{"compound": "In5As3S3", "space_group": "No. 25", "method": "r2SCAN, on the structure from HSEsol, of the electrons alone, at long wavelengths", "refractive index in r2SCAN": 2.815, "birefringence in r2SCAN": 0.191}
{"compound": "wolframite-type MgWO4", "space_group": "P2/c", "method": "r2SCAN, on the structure from HSE06, of the electrons alone, at long wavelengths", "refractive index in r2SCAN": 2.014, "birefringence in r2SCAN": 0.205, "measured": "refractive index = 2.2027 (at 633 nm, greatest principal value, prism coupler)"}